DFT results

[AM05+U] ilmenite NiTiO3 [R-3] (remark: not the ground state): magnetic moment = 0.40 μB/atom [measured: saturation moment per atom 0.446 μB (in a saturating field, 1.5 K, pulsed-field magnetisation)]
[r²SCAN] Hf3Ni12Zn [P4/mmm]: intraband plasma frequency = 2.40 eV, v_F,rms = 3.33 ×10⁵ m/s, bulk resistivity × electron mean free path = 34.3 ×10⁻¹⁶ Ω m², lowest plasma frequency ω_p = 1.12 eV, maximum Drude plasma frequency = 2.83 eV, electrical resistivity times electron mean free path (ρ·λ) for transport along the best axis = 24.7 ×10⁻¹⁶ Ω m²
[r2SCAN+rVV10 with HSE06 band edges] orthorhombic AlGaN2 (010) [wurtzite (10-10)]/hexagonal MoTe2 (0001) heterostructure: VBO (AlGaN2 relative to MoTe2) = -1.60 eV, CBO (AlGaN2 relative to MoTe2) = 1.58 eV
[HSE] Si2(CN2)N2 [Aea2], B_C defect (remark: further charges may be stable): 0–0 transition energy for electron capture starting from charge state 0 = 4.15 eV, reorganisation energy λ for electron capture by a centre of charge 0 = 0.68 eV, mean phonon energy E_ph for capture of an electron by the 0 charge state = 106 meV, Huang–Rhys factor S (lower bound, electron capture, q = 0) = 6.4, configuration-coordinate crossing-point barrier for electron capture by the 0 charge state = 4.37 eV, photoluminescence peak energy for radiative recombination of a conduction-band electron with the defect in charge state 0 = 3.46 eV
[r²SCAN] La6RuPt2Pd [R3], neutral Pt vacancy (next to 6 La and 1 Ru), 30-atom cell, from the pure elements: E_form = 2.53 eV
[r2SCAN+rVV10] Ag2AuSnSe4 [I-42m]: ε″ (interband, 0.5 eV) = 8.5, ε″ (interband, 0.75 eV) = 12, ε″ (interband, 1 eV) = 7.4, ε″ (interband, 1.25 eV) = 3.3, ε″ (interband, 1.5 eV) = 4.3, ε″ (interband, 2 eV) = 5.9
[r²SCAN] Ta2VGa2 [P4/mbm]: distance between nearest gallium atoms = 2.43 angstrom, distance between the nearest tantalum and gallium atoms = 2.56 angstrom, distance between the nearest vanadium and gallium atoms = 2.61 angstrom
[r²SCAN] CaAuIn2 [Cmcm]: ε″ (interband, 3 eV) = 14, ε″ (interband, 5 eV) = 4.0
[r²SCAN] Nb2RuB2 [P4/mbm]: reflectivity at 450 nm = 50 %, reflectivity at 550 nm = 53 %, reflectivity at 633 nm = 58 %, reflectivity at 650 nm = 58 %
[r²SCAN] ZrPd5Ag2 [I4/mmm], (100) face, 4.0 Å thick film: average nearest-neighbour interatomic distance = 2.682 angstrom, slab thickness d between the centres of the outermost atoms = 2.162 angstrom, shortest interatomic contact = 2.577 angstrom
[r²SCAN] niobium phosphide [I4_1md], single gold impurity atom (remark: it replaces Nb): solution energy referenced to the solute chemical potential at saturation = 2.58 eV, volume change of the host lattice = 3.7 Å³ per solute atom
[PET-OMat-S (machine-learned potential)] Sc3N2 [P-3m1], +1% equibiaxial strain in (0001): lowest optical phonon frequency at Γ (imaginary shown as negative) = 140.8 cm^-1
[r2SCAN+rVV10] Sb(0001) on MgSiN2(100) (β-NaFeO2 structure) (remark: this method failed its lab check): ideal work of separation (W_sep) = 0.71 J m⁻², work of adhesion (limited to the metal's work of cohesion) = 0.60 J m⁻², wetting angle θ = 0 deg
[PBEsol+D3] Ga2AlP3 [Cm] (remark: doubtful): average electron effective mass = 0.28 mₑ
[HSE] CrAsSiO [Pmmn], up-down-up-down spin configuration: largest atomic spin magnetic moment = 3.559 μ_B
[r²SCAN] Cu3CoCr8Se16 [P-4m2]: N_3d(E_F) of Cu in states/(eV·Cu atom) = 0.36, N_3d(E_F) of Co in states/(eV·Co atom) = 0.80, N_3d(E_F) of Cr in states/(eV·Cr atom) = 0.20, N_4p(E_F) of Se in states/(eV·Se atom) = 0.38